ZrTe (Fm-3m) by SCAN => mean atomic volume 25 Å^3/atom; vs experiment: ZrTe (P-6m2): volume = 23.68 Å³/atom (diffraction)
farringtonite trimagnesium phosphate (P21/c, No. 14) by LAK => mean atomic volume 12 Å^3/atom; vs experiment: volume = 12.24 Å³/atom (296 K, diffraction)
Ni3CuCo6Ru6 (Fmm2, No. 42) by DFT-r2SCAN => mean atomic volume 12 Å^3/atom
ScAlN2 (P4/mmm), +1.6% biaxial strain in the (001) plane by DFT-r2SCAN => mean atomic volume 10 Å^3/atom
Ba3Si2As4 (C2/c, No. 15) by r2SCAN+rVV10 => mean atomic volume 30 Å^3/atom; vs experiment: volume = 30.00 Å³/atom (diffraction)
MgTiZn2 (Fm-3m) by DFT-r2SCAN => mean atomic volume 16 Å^3/atom
GaRhFeZr (F-43m, No. 216), +1.5% biaxial strain in the (001) plane by HSEsol => mean atomic volume 14 Å^3/atom
CeCaH5 (I41md, No. 109) by DFT-r2SCAN => mean atomic volume 11 Å^3/atom
GaMnB (Cmcm, No. 63) by DFT-r2SCAN => mean atomic volume 11 Å^3/atom
AlMg2Ge (P21/m, No. 11) by DFT-r2SCAN => mean atomic volume 19 Å^3/atom
ordered Sr0.5Ca0.5Br (R-3m, No. 166) by DFT-r2SCAN => mean atomic volume 40 Å^3/atom
Hf3Cs4Se14 (C2/c, No. 15) by r2SCAN+rVV10 => mean atomic volume 32 Å^3/atom; vs experiment: volume = 31.74 Å³/atom (153 K, diffraction)
Ru2TiCN2 (P-3m1, No. 164) by DFT-PBEsol => mean atomic volume 10 Å^3/atom
Sr2GeS3 (C2/c, No. 15) by DFT-PBEsol => mean atomic volume 25 Å^3/atom
Co6Ba6O16F (Cm, No. 8) by r2SCAN+U => mean atomic volume 14 Å^3/atom
Ca6S5 (C2/m, No. 12) by r2SCAN+rVV10 => mean atomic volume 25 Å^3/atom
Ta2V0.5Cr0.5O6 (P42/mnm, No. 136), substitutionally disordered alloy by r2SCAN+U => mean atomic volume 12 Å^3/atom
Be3CdTe4 (Pmn21, No. 31) by DFT-HSE06 => mean atomic volume 25 Å^3/atom
Mn0.222Pd0.778NiAs (P-62m, No. 189), substitutionally disordered alloy by DFT-r2SCAN => mean atomic volume 14 Å^3/atom
PbZr2Ba3O9 (P-3m1, No. 164), -0.75% biaxial strain in the (0001) plane by DFT-PBEsol => mean atomic volume 15 Å^3/atom
Ni2CoSi2 (I4/mmm, No. 139) by SevenNet-0 (machine-learned potential) => mean atomic volume 12 Å^3/atom
Hf10TlGa3C6Bi (P3m1, No. 156) by DFT-r2SCAN => mean atomic volume 17 Å^3/atom
LaFe (Fmmm) by r2SCAN+rVV10 => mean atomic volume 26 Å^3/atom
Bi2TiO5 (Cmc21) by DFT-r2SCAN => mean atomic volume 16 Å^3/atom
scheelite-type yttrium orthovanadate by optB88-vdW => mean atomic volume 12 Å^3/atom; vs experiment: YVO4 (I41/amd): volume = 13.28 Å³/atom (diffraction)
Sc3C2 (R-3m), at 5 GPa by DFT-PBEsol => mean atomic volume 15 Å^3/atom
BaIn2Sb4 (Pnma) by r2SCAN+rVV10 => mean atomic volume 33 Å^3/atom
UFe2Al10 (Cmcm) by DFT-r2SCAN => mean atomic volume 15 Å^3/atom
SbOF3 (Cmcm, No. 63) by r2SCAN+rVV10 => mean atomic volume 13 Å^3/atom
AuAgPd2 (P2/m, No. 10) by DFT-HSE06 => mean atomic volume 16 Å^3/atom
Sm(CO3)(OH) (P212121) by DFT-r2SCAN => mean atomic volume 11 Å^3/atom
ordered Cd0.25Hg0.75S (P-43m, No. 215) by PET-MAD-S 1.6 (machine-learned potential) => mean atomic volume 26 Å^3/atom